Calculated properties

formula  space group  system  method  remark  result  observed
In6NP5  Pmm2  neutral N interstitial, 24-atom cell, from the pure elements  hybrid DFT (HSE06)  doubtful: it includes the strain energy of another functional's geometry  defect formation enthalpy ΔH_f 1.90 eV  -
AlOCl  Pmmn, no. 59  -  r2SCAN+rVV10  -  n(Al 3p) per atom summed over filled states 0.7; aluminum 3p band centre (filled states only, valence band top at zero) -3.58 eV; n(O 2p) per atom summed over filled states 5.2; oxygen 2p band centre (filled states only, valence band top at zero) -3.18 eV; n(Cl 3p) per atom summed over filled states 5.4; chlorine 3p band centre (filled states only, valence band top at zero) -1.55 eV  -
TiNbGe  P4/nmm, no. 129  -  DFT (r2SCAN)  -  intraband plasma frequency 2.88 eV; root mean square (RMS) electron velocity on the Fermi surface 3.26 ×10⁵ m/s; λ × ρ_0 21.4 ×10⁻¹⁶ Ω m²; lowest free-carrier plasma energy 2.67 eV; plasma frequency along the direction where it is highest 2.98 eV; ρ_0λ along the best axis 20.2 ×10⁻¹⁶ Ω m²  -
PrAsS  Pnma, no. 62  -  hybrid DFT (HSE06)  -  ratio of a-axis electrical conductivity to relaxation time at 300 K without doping 0.063 ×10¹⁸ per Ω m s; ratio of a-axis electrical conductivity to relaxation time at 600 K without doping 0.19 ×10¹⁸ per Ω m s; ratio of a-axis electrical conductivity to relaxation time at 900 K without doping 0.38 ×10¹⁸ per Ω m s; undoped electrical conductivity over relaxation time along the b axis at 300 K 4.4 ×10¹⁸ per Ω m s; undoped electrical conductivity over relaxation time along the b axis at 600 K 14 ×10¹⁸ per Ω m s; undoped electrical conductivity over relaxation time along the b axis at 900 K 25 ×10¹⁸ per Ω m s  -
Heusler Co2MnGa  -  -  DFT (r2SCAN)  -  computed E_g 0.00 eV  band gap 0 eV (L2_1 full Heusler, metallic, no gap)
SrAuScSe3  P21/m, no. 11  -  HSE06 + SOC  -  intrinsic Seebeck coefficient along the direction of highest electrical conductivity at 300 K 139 uV/K; intrinsic Seebeck coefficient along the direction of highest electrical conductivity at 600 K 117 uV/K; intrinsic Seebeck coefficient along the direction of highest electrical conductivity at 900 K 100 uV/K; undoped Seebeck coefficient along the second-best conducting direction at 300 K -573 uV/K; undoped Seebeck coefficient along the second-best conducting direction at 600 K -360 uV/K; undoped Seebeck coefficient along the second-best conducting direction at 900 K -290 uV/K  -
ZrNbPd14  P4/mmm, no. 123  -  DFT (r2SCAN)  -  real permittivity ε′ at 633 nm -3.7; imaginary part of the dielectric constant at a wavelength of 633 nm 31  -
TiSi  Cmcm, no. 63  -  DFT (r2SCAN)  -  unscreened free-electron (Drude) plasma energy 3.09 eV; unscreened plasma energy (minimum over polarisation directions) 2.95 eV; energy of the lowest plasmon mode 18.79 eV; solar absorptance at zero transmittance 45 %; light transmittance τ_v of a 10 nm layer 27 %; bandwidth of hyperbolic dispersion 0.00 eV  -
Ba2Sb2O5  Pnma, no. 62  -  DFT (r2SCAN)  -  net spin moment 0.00 μB/atom  -
amorphous Ta0.6Ti0.4O2.3/Si interface  -  -  r2SCAN with hybrid band edges  a learned potential made the glass; this method failed its lab check  ΔE_c (barrier for electrons) 0.389 eV; ΔE_v (barrier for holes) 3.796 eV  -
MnWO4  P2/c  (010) surface  HSE06, as a correction to r2SCAN+U+rVV10  -  surface IP (HSE06) 6.47 eV; E_vac − E_CBM (HSE06, most stable face) 3.19 eV  -
Nb2Pt3  I4/mmm, no. 139  on the lattice of Hf2Pt3  DFT (PBEsol)  -  mean distance to the closest neighbouring atom 2.763 Å; mean distance between the niobium site and the 14 closest atoms 3.028 Å  -
Mg2Zn2Ga  Immm, no. 71  -  DFT (r2SCAN)  -  σ_abs/V for a small spherical nanoparticle in water at λ = 400–700 nm 8.5 μm²/μm³; σ_abs/V for a small spherical nanoparticle in water at λ = 700–1350 nm 3.3 μm²/μm³  -
magnesite (MgCO3)  R-3c, no. 167  at 600 K  DFT (r2SCAN)  -  κ_ph 8.1 W/m·K; lattice thermal conductivity κ_pure of isotopically pure material 8.2 W/m·K; phonon thermal conductivity κ_ph in grains of size 100 nm 7.1 W/m·K; lattice contribution to the thermal diffusivity 2.2 mm²/s; C_V per unit volume 3.64 MJ/(m³ K); heat-capacity-weighted anharmonic linewidth (% of frequency) 2.5  -
PdSeO3  P21/m, no. 11  point defect H(i), in equilibrium with the phases into which the crystal would decompose  r2SCAN+rVV10 with HSE06 band edges  -  defect formation energy ΔH_D,q (q = +1, E_F = E_V) 0.10 eV; defect formation energy ΔH_D,q (q = 0, E_F = E_V) 1.26 eV; defect formation energy ΔH_D,q (q = -1, E_F = E_V) 3.51 eV  -
Hf10In3Sb3  P-62m  Ga substituting for In, 1 in 6  DFT (PBEsol)  -  mean density of states in a window of roughly ±0.4 eV centred on E_F 0.623 states/eV per atom  -